Calculated properties

Crystal & Symmetry & Case & Functional & Result & measured \\
\hline
Ca₃PBr₃ & Pm3̄m, #221 & - & r2SCAN & total (electronic + ionic) dielectric constant 10.1 & - \\
ordered Mg₀.₅Cd₀.₅Se & Pmc2₁, #26 & - & r²SCAN+rVV10 shifted to the HSE06 gap & calculated absorption edge offset above E_g 0.05 eV; direct absorption onset at α = 10 μm⁻¹ 3.81 eV; direct contribution to the absorption coefficient at 589 nm 0.00 per μm; ideal solar cell efficiency for a 0.5 μm thick absorber with direct absorption only 10.1 % & - \\
MgTiMo(PO₄)₃ & R3c, #161 & - & r²SCAN+U shifted to the HSE06 gap & calculated absorption edge offset above E_g 0.05 eV; direct absorption onset at α = 10 μm⁻¹ 2.10 eV; ideal solar cell efficiency for a 0.5 μm thick absorber with direct absorption only 21.4 % & - \\
Sr₄BiO₆ & R3̄c, #167 & - & HSE06 & calculated band gap 0.23 eV & - \\
Ta2AuC & P63/mmc & - & r2SCAN & nearest-neighbour Ta–C distance 2.17 angstrom; nearest-neighbour Ta–Au distance 2.89 angstrom & - \\
alpha-PbO2-type TiO₂ & - & Al atom occupying a Ti lattice site & HSE06 & E(0/+1) - E_VBM 0.67 eV; E_CBM - E(0/+1) 3.52 eV; E(-1/0) - E_VBM 0.83 eV; E_CBM - E(-1/0) 3.37 eV & - \\
LiN₃ & C2/m, #12 & - & optB88-vdW, Reuss's bound, as under hydrostatic pressure & B_0 35 GPa & bulk modulus 19.1 GPa (equation of state) \\
Cs₃Ag₂Br₇ & I4/mmm, #139 & - & r²SCAN+rVV10 & average Bader charge of Cs 0.85 e; average Bader charge of Ag 0.65 e; average Bader charge of Br -0.55 e & - \\